Formula  Symmetry  Case  Method  Remark  Result  measured
SrBe3O4  P-62c  at 300 K  DFT-r2SCAN  -  lattice thermal conductivity 9.3 W/(m K); isotopically pure lattice thermal conductivity 9.3 W/(m K); lattice thermal conductivity in 100 nm grains 7.6 W/(m K); lattice thermal diffusivity 3.8 mm²/s; isochoric heat capacity 2.48 MJ/(m³ K); heat capacity weighted anharmonic linewidth percent of frequency 1.8  -
KSnAsS5  Pbam  at 300 K  r²SCAN+rVV10  -  lattice thermal conductivity 0.52 W/(m K); isotopically pure lattice thermal conductivity 0.53 W/(m K); lattice thermal conductivity in 100 nm grains 0.47 W/(m K); lattice thermal diffusivity 0.36 mm²/s; isochoric heat capacity 1.45 MJ/(m³ K); heat capacity weighted anharmonic linewidth percent of frequency 5.4  -
ScTiSbO6  P-31c  at 300 K  DFT-r2SCAN  -  lattice thermal conductivity 7.3 W/(m K); isotopically pure lattice thermal conductivity 7.3 W/(m K); lattice thermal conductivity in 100 nm grains 4.8 W/(m K); lattice thermal diffusivity 2.7 mm²/s; isochoric heat capacity 2.68 MJ/(m³ K); heat capacity weighted anharmonic linewidth percent of frequency 2.0  -
MgZnTe2  Cm  at 300 K  r²SCAN+rVV10  -  lattice thermal conductivity 8.4 W/(m K); isotopically pure lattice thermal conductivity 8.7 W/(m K); lattice thermal conductivity in 100 nm grains 3.9 W/(m K); lattice thermal diffusivity 6.6 mm²/s; isochoric heat capacity 1.28 MJ/(m³ K); heat capacity weighted anharmonic linewidth percent of frequency 0.97  -
Zn5SeS4  I-4m2  at 300 K  DFT-r2SCAN  -  lattice thermal conductivity 18 W/(m K); isotopically pure lattice thermal conductivity 19 W/(m K); lattice thermal conductivity in 100 nm grains 6.6 W/(m K); lattice thermal diffusivity 9.7 mm²/s; isochoric heat capacity 1.87 MJ/(m³ K); heat capacity weighted anharmonic linewidth percent of frequency 1.6  -
CeCr(BO3)2  R-3  at 300 K  r²SCAN+U  -  lattice thermal conductivity 6.8 W/(m K); isotopically pure lattice thermal conductivity 6.8 W/(m K); lattice thermal conductivity in 100 nm grains 4.6 W/(m K); lattice thermal diffusivity 2.8 mm²/s; isochoric heat capacity 2.41 MJ/(m³ K); heat capacity weighted anharmonic linewidth percent of frequency 1.7  -
Hf5Ge3  P63/mcm  at 600 K  DFT-r2SCAN  metallic, and in good metals electrons carry most of the heat; by r2SCAN, their part is 20 W/(m K) at 300 K; the lattice part leaves out scattering by electrons, so may be too high  lattice thermal conductivity (a) 3.5 W/(m K); lattice thermal conductivity (b) 3.5 W/(m K); lattice thermal conductivity (c) 5.5 W/(m K)  -
Na2HfSi2O7  P-1  at 300 K  DFT-r2SCAN  -  lattice thermal conductivity (a) 2.2 W/(m K); lattice thermal conductivity (b) 2.0 W/(m K); lattice thermal conductivity (c) 1.9 W/(m K)  -
perovskite CsCaF3  -  at 300 K  DFT-r2SCAN  -  lattice thermal conductivity 2.9 W/(m K); isotopically pure lattice thermal conductivity 2.9 W/(m K); lattice thermal conductivity in 100 nm grains 2.6 W/(m K); lattice thermal diffusivity 1.4 mm²/s; isochoric heat capacity 2.06 MJ/(m³ K); heat capacity weighted anharmonic linewidth percent of frequency 4.7  -
Ca2FeN2  C2/m  at 600 K  DFT-r2SCAN  -  lattice thermal conductivity 4.7 W/(m K); isotopically pure lattice thermal conductivity 4.8 W/(m K); lattice thermal conductivity in 100 nm grains 3.6 W/(m K); lattice thermal diffusivity 1.9 mm²/s; isochoric heat capacity 2.51 MJ/(m³ K); heat capacity weighted anharmonic linewidth percent of frequency 3.4  -
cubic Tm2O3  -  at 300 K  DFT-r2SCAN  -  lattice thermal conductivity 14 W/(m K); isotopically pure lattice thermal conductivity 14 W/(m K); lattice thermal conductivity in 100 nm grains 6.5 W/(m K); lattice thermal diffusivity 6.1 mm²/s; isochoric heat capacity 2.38 MJ/(m³ K); heat capacity weighted anharmonic linewidth percent of frequency 1.2  thermal conductivity 9.64 W/(m K) (300 K)
Co5B16  Pmma  at 600 K  DFT-r2SCAN  metallic, and in good metals electrons carry most of the heat; the lattice part leaves out scattering by electrons, so may be too high  lattice thermal conductivity 6.9 W/(m K); isotopically pure lattice thermal conductivity 7.1 W/(m K); lattice thermal conductivity in 100 nm grains 5.5 W/(m K); lattice thermal diffusivity 1.4 mm²/s; isochoric heat capacity 4.95 MJ/(m³ K); heat capacity weighted anharmonic linewidth percent of frequency 2.0  -
Ba4YbRu3O12  Cm  at 600 K  DFT-r2SCAN  -  lattice thermal conductivity 1.2 W/(m K); isotopically pure lattice thermal conductivity 1.2 W/(m K); lattice thermal conductivity in 100 nm grains 1.1 W/(m K); lattice thermal diffusivity 0.45 mm²/s; isochoric heat capacity 2.72 MJ/(m³ K); heat capacity weighted anharmonic linewidth percent of frequency 5.2  -
Co3V2O8  Cmc21  at 600 K  r²SCAN+U  -  lattice thermal conductivity (a) 3.5 W/(m K); lattice thermal conductivity (b) 3.1 W/(m K); lattice thermal conductivity (c) 3.9 W/(m K)  -
Ca2ZnBiAs  P21/m  at 300 K  r²SCAN+rVV10  -  lattice thermal conductivity 1.6 W/(m K); isotopically pure lattice thermal conductivity 1.6 W/(m K); lattice thermal conductivity in 100 nm grains 1.1 W/(m K); lattice thermal diffusivity 1.1 mm²/s; isochoric heat capacity 1.42 MJ/(m³ K); heat capacity weighted anharmonic linewidth percent of frequency 2.5  -
La(CN2)F  P21/m  at 600 K  DFT-r2SCAN  -  lattice thermal conductivity 1.7 W/(m K); isotopically pure lattice thermal conductivity 1.7 W/(m K); lattice thermal conductivity in 100 nm grains 1.5 W/(m K); lattice thermal diffusivity 0.66 mm²/s; isochoric heat capacity 2.65 MJ/(m³ K); heat capacity weighted anharmonic linewidth percent of frequency 7.7  -
Na2MgSiO4  Pc  at 300 K  DFT-r2SCAN  -  lattice thermal conductivity 6.0 W/(m K); isotopically pure lattice thermal conductivity 6.0 W/(m K); lattice thermal conductivity in 100 nm grains 4.0 W/(m K); lattice thermal diffusivity 2.5 mm²/s; isochoric heat capacity 2.38 MJ/(m³ K); heat capacity weighted anharmonic linewidth percent of frequency 2.2  -
LiTa3O8  P21/c  at 600 K  DFT-r2SCAN  -  lattice thermal conductivity (a) 1.9 W/(m K); lattice thermal conductivity (b) 2.3 W/(m K); lattice thermal conductivity (c) 1.9 W/(m K)  -
Ca10(AsO4)6Se  P-3  at 300 K  DFT-r2SCAN  -  lattice thermal conductivity (a) 1.3 W/(m K); lattice thermal conductivity (b) 1.3 W/(m K); lattice thermal conductivity (c) 1.5 W/(m K)  -
wurtzite-derived Mg2PN3  -  at 300 K  DFT-r2SCAN  -  lattice thermal conductivity 28 W/(m K); isotopically pure lattice thermal conductivity 28 W/(m K); lattice thermal conductivity in 100 nm grains 14 W/(m K); lattice thermal diffusivity 11 mm²/s; isochoric heat capacity 2.43 MJ/(m³ K); heat capacity weighted anharmonic linewidth percent of frequency 0.91  -
ZnGa2SiAs4  I-42m  at 600 K  DFT-r2SCAN  -  lattice thermal conductivity 11 W/(m K); isotopically pure lattice thermal conductivity 11 W/(m K); lattice thermal conductivity in 100 nm grains 5.5 W/(m K); lattice thermal diffusivity 6.1 mm²/s; isochoric heat capacity 1.83 MJ/(m³ K); heat capacity weighted anharmonic linewidth percent of frequency 1.1  -
Hf7ZrO16  P-1  at 600 K  DFT-r2SCAN  -  lattice thermal conductivity (a) 5.0 W/(m K); lattice thermal conductivity (b) 5.2 W/(m K); lattice thermal conductivity (c) 4.7 W/(m K)  -
HgZn2O3  Fdd2  at 300 K  DFT-r2SCAN  -  lattice thermal conductivity 1.5 W/(m K); isotopically pure lattice thermal conductivity 1.5 W/(m K); lattice thermal conductivity in 100 nm grains 1.4 W/(m K); lattice thermal diffusivity 0.59 mm²/s; isochoric heat capacity 2.58 MJ/(m³ K); heat capacity weighted anharmonic linewidth percent of frequency 3.2  -
AgIn4AlSe8  P-42m  at 600 K  r²SCAN+rVV10  -  lattice thermal conductivity 0.77 W/(m K); isotopically pure lattice thermal conductivity 0.78 W/(m K); lattice thermal conductivity in 100 nm grains 0.64 W/(m K); lattice thermal diffusivity 0.52 mm²/s; isochoric heat capacity 1.48 MJ/(m³ K); heat capacity weighted anharmonic linewidth percent of frequency 5.6  -